Computed values

Formula & Space group & Case & Method & Remark & Result & experimental value \\
\hline
amorphous Si0.44Ta0.32Zr0.24O2.16 & - & - & r²SCAN+rVV10 & a learned potential made the glass & density 4.69 g/cm³ & - \\
cesium magnesium bromide & P6_3/mmc & at a temperature of 300 K & r²SCAN+rVV10 & - & κ_lat (a axis) 0.48 W/(m·K); lattice thermal conductivity κl in the b direction 0.48 W/(m·K); κL,c 2.0 W/(m·K) & - \\
Sc6Bi5Te & C2/m & (10-1) surface & r²SCAN+rVV10 & - & E_surf 0.63 J m-2 & - \\
Bi2NTi4 & I4/mmm & - & DFT (r2SCAN) & - & volume dependence of the magnetic moment, ∂ln m/∂ln V 0.82; incompressibility K 91.3 GPa & - \\
HfTiV4 & F-43m & - & hybrid DFT (HSE06) & - & lowest ω_opt(Γ) (< 0 if imaginary) -219.6 cm⁻¹ & - \\
barium antimonate & P4/mmm & (001)-plane biaxial strain: -1% & DFT (r2SCAN) & - & average volume per atom 13.8 Å³ per atom & unstrained BaSb2O6 (P-31m): volume 15.59 Å³/atom (294 K, diffraction) \\
Ag7Mg2Zn2 & Imm2 & - & DFT (r2SCAN) & - & real permittivity ε′ at 633 nm -21; absorptive part ε2 of the complex permittivity for 633 nm light 7.1 & - \\
Tl2MnU2Se6 & C2/m & - & r²SCAN+rVV10 & - & magnitude of the spin contribution to the manganese magnetic moment in the presence of SOC 4.41 μ_B; magnitude of the spin contribution to the uranium magnetic moment in the presence of SOC 1.92 μ_B; spin contribution to the total magnetic moment with SOC 8.77 μB per formula unit & - \\
Bi2SbSe3 & P-3m1 & - & r²SCAN+rVV10 & - & absorption cross section per unit volume of a small sphere in water from 400 to 700 nm 5.2 μm²/μm³; absorption cross section per unit volume of a small sphere in water from 700 to 1350 nm 2.0 μm²/μm³ & - \\
B20 GeRu & - & under uniaxial strain of -0.5% in the [110] direction & DFT (r2SCAN) & - & lowest ω_opt(Γ) (< 0 if imaginary) 120.2 cm⁻¹ & - \\
cubic yttrium oxide & Ia-3 & beryllium on the yttrium site (Be_Y), crystallographic site 8a located at 0, 0, 0 & DD-RSH-CAM & - & emission FWHM at 300 K for electron capture in charge state 0 0.73 eV & - \\
As2IrSc6 & P-62m & - & DFT (r2SCAN) & - & volume dependence of the magnetic moment, ∂ln m/∂ln V 0.25; incompressibility K 92.1 GPa & - \\